{"compound": "akimotoite (MgSiO₃)", "space_group": "#148", "system": "under 3 GPa", "method": "GGA-PBEsol", "relative volume change [%]": -1.442}
{"compound": "Li2MnAgB4", "space_group": "P-6m2", "method": "r²SCAN+rVV10", "density [g cm⁻³]": 4.47, "E_coh [eV/atom]": 4.64, "DOS at EF [per eV per atom]": 0.211}
{"compound": "CoVO₃", "space_group": "#2", "method": "r²SCAN", "density [g cm⁻³]": 5.33, "formation energy with respect to competing phases [meV atom⁻¹]": 17}
{"compound": "Ga₂PAs", "space_group": "#156", "method": "GGA-PBE", "a-axis length [angstrom]": 3.965, "cell parameter along the c axis [angstrom]": 6.531}
{"compound": "MgHfAl2", "space_group": "P4/mmm", "method": "r²SCAN", "total magnetic moment per atom [μ_B/atom]": 0.00}
{"compound": "AlB₃N₄", "space_group": "#187", "method": "DFT-LDA", "calculated minimum vertical band gap [eV]": 2.332}
{"compound": "LaCoSn", "space_group": "Pnma", "system": "no spin", "method": "GGA-PBE", "rigidity modulus [GPa]": 35, "modulus of elasticity [GPa]": 91}
{"compound": "LuScP₂O₈", "space_group": "#119", "method": "PET-OMAD-S (machine-learned potential)", "mean atomic volume [Å³ per atom]": 11.0}
{"compound": "GaBAs2", "space_group": "P-4m2", "method": "HSE06@PBE", "calculated band gap Eg [eV]": 0.94}
{"compound": "CdTe", "system": "+2.25% isotropic strain within the (111) plane", "observed": "unstrained CdTe (F-43m): thermal conductivity = 0.06 W/(cm K), or 6 W/(m K) (298 K, approximate value), thermal conductivity = 7.5 W/(m K) (300 K); unstrained CdTe (zincblende, F-43m): thermal conductivity = 0.06 W/(cm K)", "method": "GGA-PBEsol", "lowest optical phonon frequency at Γ (imaginary shown as negative) [cm-1]": 134.1, "average lattice thermal conductivity at 300 K [W/m·K]": 6.073, "lattice thermal conductivity κ⊥ (normal to c) at 300 K [W/m·K]": 6.032, "lattice thermal conductivity κL along c at 300 K [W/m·K]": 6.154, "isotopically pure lattice thermal conductivity κ_pure at 300 K, averaged over x, y and z [W/m·K]": 6.188}
{"compound": "NaHF2", "space_group": "R-3m", "system": "at 2 GPa", "observed": "NaHF2 (R-3m) at ambient pressure: volume = 11.98 Å³/atom (diffraction)", "method": "GGA-PBEsol", "mean atomic volume [Å³ per atom]": 11.3}
{"compound": "Lu₅YCu₄", "space_group": "#123", "method": "r²SCAN", "formation energy [eV/atom]": -0.20}
{"compound": "Cu₃TaS₄", "space_group": "#121", "observed": "Cu3TaS4 (P-43m): highest zone-centre phonon = 413 cm⁻¹ (nanostructure, Raman)", "method": "r²SCAN", "remark": "without LO-TO splitting", "highest-frequency Γ mode without LO–TO splitting [cm-1]": 416}
{"compound": "Ta₃I₇", "space_group": "#205", "system": "NM calculation", "observed": "Ta3I7 (Cmce): volume = 34.08 Å³/atom (diffraction)", "method": "rev-vdW-DF2", "mean atomic volume [Å³ per atom]": 34.6}
{"compound": "Rb2Mn5O9", "space_group": "P-3m1", "method": "r²SCAN+U", "max. atomic moment [μ_B]": 3.71, "saturation magnetic polarisation Js [T]": 0.00, "magnetic energy difference ΔE = E_other − EFM (lowest-energy other order) [meV per magnetic atom]": -1}
{"compound": "Sc₂MnIr₅B₂", "space_group": "#127", "method": "GGA-PBE", "mean atomic volume [Å³ per atom]": 13.6}
{"compound": "TiRh2In", "space_group": "Fm-3m", "method": "rev-vdW-DF2", "remark": "doubtful: it includes the strain energy of another functional's geometry", "formation energy [eV/atom]": -0.61}
{"compound": "InGaSSe", "space_group": "#160", "system": "2D sheet, 1 ML", "method": "PET-MAD-S 1.6+D3(BJ) (machine-learned potential)", "energy of cleavage [J/m²]": 0.30}
{"compound": "bcc Li", "system": "relaxed from bcc", "observed": "Li (phase not stated): electron–phonon coupling constant = 0.41 (empirical, from tunnelling, Tc and specific heat)", "method": "GGA-PBEsol", "λ": 0.456, "electronic MFP λe (T = 300 K) [nm]": 11.48}
{"compound": "Th2SbAsN2", "space_group": "P-4m2", "method": "r²SCAN+rVV10", "total solar absorptance of a smooth, flat surface [%]": 42, "negative of the ratio of the real to the imaginary part of the permittivity at 633 nm": 1.10, "optical reflectivity at a wavelength of 633 nm [%]": 64}
{"compound": "BaLaNiO₄", "space_group": "#107", "method": "r²SCAN", "remark": "the magnetic order is undecided", "max. atomic moment [μ_B]": 1.02, "saturation magnetic polarisation Js [T]": 0.00, "Fermi-level spin polarization magnitude [%]": 0.0, "magnetic energy difference ΔE = E_other − EFM (lowest-energy other order) [meV per magnetic atom]": -2}
{"compound": "Na₂PdI₄", "space_group": "#123", "method": "HSE", "calculated smallest direct gap [eV]": 1.56}
{"compound": "Sr₂CoRuO₆", "space_group": "#36", "system": "double counting: fixed, kelvin: 600", "method": "PBEsol+DMFT at 600 K with a fixed double counting", "percentage of magnetic-ion-derived states at the poorer edge of the DMFT gap Eg, reported as 0 if Eg is zero or set by a wide band [%]": 0.0}
{"compound": "GeB₂O₅", "space_group": "#20", "method": "GGA-PBE", "density [g cm⁻³]": 2.39, "formation energy with respect to competing phases [meV atom⁻¹]": -11, "E_coh [eV/atom]": 6.07}
{"compound": "In₃AlP₄", "space_group": "#115", "observed": "In3AlP4 (alloy, P63mc): band gap = 2.05 eV (nanostructure, 300 K, cathodoluminescence)", "method": "PBE0", "calculated band gap Eg [eV]": 2.62}
{"compound": "MnV₆O₇", "space_group": "#148", "method": "r²SCAN+U", "max. atomic moment [μ_B]": 4.21, "saturation magnetic polarisation Js [T]": 0.00, "magnetic energy difference ΔE = E_other − EFM (lowest-energy other order) [meV per magnetic atom]": -267}
{"compound": "NaLaHgSe3", "space_group": "R3m", "method": "r²SCAN+rVV10", "maximum eigenvalue of the hole effective-mass tensor [mₑ]": 4.07, "energy separation between the highest and second-highest valence bands at the VBM k-point [eV]": 0.00, "minimum energy separation to the next conduction band for states near the CBM [eV]": 2.13, "minimum splitting between the top two valence bands near the VBM [eV]": 0.00, "energy of the lowest opposite-spin conduction state above the conduction band minimum [eV]": 0.00, "depth of the highest opposite-spin valence state below the valence band maximum [eV]": 0.00}
{"compound": "NbRuPtTi", "space_group": "#99", "method": "GGA-PBEsol", "lowest optical phonon frequency at Γ (imaginary shown as negative) [cm-1]": 91.34, "300 K lattice-scattering resistivity in the basal plane [μΩ·cm]": 24.32, "c-axis ρe-ph at 300 K [μΩ·cm]": 51.71, "λ": 0.396, "electronic MFP λe (T = 300 K) [nm]": 10.82}
{"compound": "LuInSi₂O₇", "space_group": "#5", "method": "MACE-MPA-0+D3(BJ) (machine-learned potential)", "formation energy [eV/atom]": -2.99}
{"compound": "Pb₂Sb₂Te₅", "space_group": "#164", "method": "r²SCAN+rVV10", "area-normalized exfoliation energy [meV/Å²]": 19.4, "IP of the freestanding monolayer [eV]": 5.25, "net magnetic moment per unit area of a freestanding monolayer [μB per nm²]": 0, "calculated offset of the lowest direct gap above the band gap Eg in a free-standing single layer [eV]": 0.05, "calculated band gap increase from bulk to freestanding monolayer [eV]": 0.46}
{"compound": "zircon LuVO₄", "observed": "band gap = 3.8 eV (single crystal)", "method": "HSE", "calculated smallest direct gap [eV]": 4.48}
{"compound": "CuGaW2O8", "space_group": "P2", "system": "neutral W vacancy (6-fold site), 24-atom cell, from the pure elements", "method": "GGA-PBEsol", "remark": "doubtful", "ΔEf [eV]": 11.76}